Simulation summary

r2SCAN+SOC run on Y6Ru4AgAu intermetallic (I4/mmm) finished: mean atomic volume = 20.8 Å³ per atom
HSE06 run on AgMn4O8 (silver manganese oxide) (Cm) finished: mean atomic volume = 10.6 Å³ per atom
r2SCAN run on B8Cr3NiO24Ru4 (P-1) finished: mean atomic volume = 8.9 Å³ per atom
r2SCAN+rVV10 run on C10H10N4O6 (Fdd2) finished: mean atomic volume = 9.2 Å³ per atom
r2SCAN+rVV10 run on S7Se2 (P3121) finished: mean atomic volume = 27.7 Å³ per atom
r2SCAN run on Cd0.893Mg0.107SiAs2 (I-42d), randomly mixed alloy finished: mean atomic volume = 23.9 Å³ per atom
PBEsol run on KHfCl3 (P63/mmc) finished: mean atomic volume = 25.1 Å³ per atom
HSE06 run on MnNi7 intermetallic (Fm-3m), 4 GPa finished: mean atomic volume = 11.1 Å³ per atom
r2SCAN run on YAg6Zn6 (Immm) finished: mean atomic volume = 16.6 Å³ per atom
r2SCAN+rVV10 run on PtTe (platinum telluride) (R-3m) finished: mean atomic volume = 22.9 Å³ per atom [measured: volume 22.65 Å³/atom (diffraction)]
PET-OMat-S (machine-learned potential) run on GeLi2PbS4 (I-42m) finished: mean atomic volume = 21.4 Å³ per atom
optPBE-vdW run on O12OsSb6 (R-3) finished: mean atomic volume = 15.6 Å³ per atom
HSE06 run on ZrAsTe (Immm) finished: mean atomic volume = 23.6 Å³ per atom
HSE06 run on AgCu2PSe4 (I-42m) finished: mean atomic volume = 22.1 Å³ per atom
r2SCAN+rVV10 run on AsGaSr2Te5 (Cmc21) finished: mean atomic volume = 31.6 Å³ per atom
mBEEF run on CsLiS (cesium lithium sulfide) (R-3m) finished: mean atomic volume = 30.9 Å³ per atom
MACE-MPA-0 (machine-learned potential) run on InGa2 intermetallic (I4/mmm) (remark: doubtful: it relaxed to a cell whose proportions differ from the given one's by over 8%) finished: mean atomic volume = 21.8 Å³ per atom
r2SCAN run on Zr2C (zirconium carbide) (P-3m1) finished: mean atomic volume = 17.4 Å³ per atom
r2SCAN run on ZrAg3Si (zirconium silver silicide) (P21/m) finished: mean atomic volume = 17.5 Å³ per atom
PET-OMat-S (machine-learned potential) run on BaCaZnTe3 (Cmcm) finished: mean atomic volume = 34.3 Å³ per atom
CHGNet 0.3.0 (machine-learned potential) run on O2Ti-B, +0.5% [100] uniaxial strain finished: mean atomic volume = 12.3 Å³ per atom [measured: unstrained O2Ti (P42/mnm): volume 10.39 Å³/atom (300 K, diffraction)]
r2SCAN+rVV10 run on CsCaIrCl6 (cesium calcium iridium chloride) (P312) finished: mean atomic volume = 32.0 Å³ per atom
r2SCAN+D3(BJ) run on C8H6Br4 (P-1), 6 GPa finished: mean atomic volume = 11.4 Å³ per atom [measured: C8H6Br4 (P-1) at ambient pressure: volume 14.70 Å³/atom (100 K, diffraction)]
LDA run on ZnSe (zinc selenide) (P42/mnm) finished: mean atomic volume = 23.0 Å³ per atom [measured: ZnSe (F-43m): volume 22.55 Å³/atom (diffraction)]